At the a dielectric-dependent hybrid + SOC level, the BaTiO3/SrTiO3 heterojunction on a (001) BaTiO3 substrate (remark: this method failed a lab check: barrier for electrons) shows a barrier height for electrons going from BaTiO3 to SrTiO3 of 0.163 eV.
At the r2SCAN+U level, Ba3NpF10 (Cmcm, no. 63) shows a cell volume per atom of 16.8 A^3/atom.
According to r2SCAN+rVV10, YCuTe2 (P-421m) has an average Bader volume of Y of 15.8 Å^3, an average Bader volume of Cu of 18.1 Å^3 and an average Bader volume of Te of 39.2 Å^3.
At the HSE06 + SOC level, NbOI2 (C2) shows an electrical conductivity per relaxation time σ/τ of the undoped material at 900 K of 0.00058 ×10¹⁸ per Ω m s.
According to r²SCAN, CoGa4 (R-3m, no. 166) has a calculated band gap Eg of 0.00 eV.
According to r2SCAN+rVV10, Pd substituting for Ru in NbRuCu4 (F-43m) (12.5% Pd) has a DOS near EF (about ±0.4 eV) of 0.529 states/eV per atom.
At the r²SCAN level, Sc2MgCu (P4/mmm, no. 123) shows a hyperbolic bandwidth of 0.00 eV and an interband ε2 averaged over 800–2500 nm of 36.
At the r²SCAN level, CaY2O4 (Cmcm, no. 63) (600 K) shows a frequency below which phonons contribute 50% of κL in 100 nm grains of 120 1/cm and a frequency below which phonons contribute 90% of κL in 100 nm grains of 312 1/cm.
According to r2SCAN+rVV10, fcc Pt(100) grown on cubic CoAl2O4(100) has a minimum distance across the interface d_min of 2.07 Å and an interface dipole of 1.04 eV.
According to r2SCAN+U, Na2InCrF8 (Cmmm, no. 65) has a fluorine 2p occupation number per atom of 5.6 and an occupied F 2p band centre relative to the VBM of -3.46 eV.
According to r2SCAN+rVV10, B4O5F2 (C2/m, no. 12) has an average Bader volume of B of 1.5 Å^3, an average Bader volume of O of 16.7 Å^3 and an average Bader volume of F of 15.7 Å^3.
According to r²SCAN, La6RuGa2 (P-62m, no. 189) has a ⟨q_Bader⟩(La) of 0.93 e, a ⟨q_Bader⟩(Ru) of -2.08 e and a ⟨q_Bader⟩(Ga) of -1.76 e.
According to r2SCAN+U, Hf2MoO6 (P-1, no. 2) (600 K) has a wavenumber below which vibrational modes carry 50% of the heat current of 80 1/cm and a wavenumber below which vibrational modes carry 90% of the heat current of 244 1/cm.
At the r²SCAN level, V6WGe (Amm2, no. 38) shows a density of states at the Fermi level with spin-orbit coupling of 0.96 per eV per atom.
According to r²SCAN, BaNiPtAl5 (Imm2, no. 44) has a C11 of 161 GPa, a C12 of 55.3 GPa, a C13 of 24.9 GPa, a C22 of 175 GPa, a C23 of 47.0 GPa and a C33 of 109 GPa.
According to optPBE-vdW, C2H7ClN4O4Te (P-1, no. 2) has a me* of 4.13 mₑ.
At the r²SCAN level, La2Ir4GaSb3 (P-4m2) shows an optical absorption per unit volume of a small spherical particle in water between 400 and 700 nm of 15 μm²/μm³ and an optical absorption per unit volume of a small spherical particle in water between 700 and 1350 nm of 7.0 μm²/μm³.
According to r²SCAN, ZrS2 (C2/m) has a me* of 0.79 mₑ.
According to r²SCAN, melt-quenched amorphous Co–Zr–B (71 at.% Co, 9 at.% Zr and 20 at.% B) (remark: a learned potential made the glass) has a material density of 8.087 g cm⁻³ and an energy of formation of -0.050 eV per atom.
According to optB88-vdW, ZrTi2V2N5 (I4/mmm, no. 139) has a DOS near EF (about ±0.2 eV) of 0.585 states/eV per atom.
At the r²SCAN level, Cu2AuAl (I-4m2, no. 119) (remark: metallic, and in good metals electrons carry most of the heat) shows a bulk/shear modulus ratio of 3.75, a longitudinal elastic wave velocity (vl) of 4.43 km s⁻¹, a speed of sound (transverse waves) of 1.96 km s⁻¹, an average sound velocity of 2.22 km s⁻¹, a Debye temperature θD of 276 K and a minimum lattice thermal conductivity κ_min of 0.82 W/(m·K).
According to GGA-PBEsol, Ti2PtAl3 (P63/mmc) has an E_f of -0.68 eV per atom.
According to HSE06, spinel MgSc2Se4 (Fd-3m) has a calculated minimum direct band gap of 2.03 eV and a calculated Eg (with SOC) of 1.88 eV. Experimentally, it has an optical gap of 2.3 eV (a weak edge, below a stronger one near 2.8 eV, at 295 K, from a Tauc plot of absorption, on a powder).
At the r²SCAN level, Ca4Co3C5 (P-1, no. 2) shows a D_calc of 3.48 g cm⁻³, an energy relative to competing phases of 60 meV/atom and a cohesive energy of the solid of 5.18 eV per atom.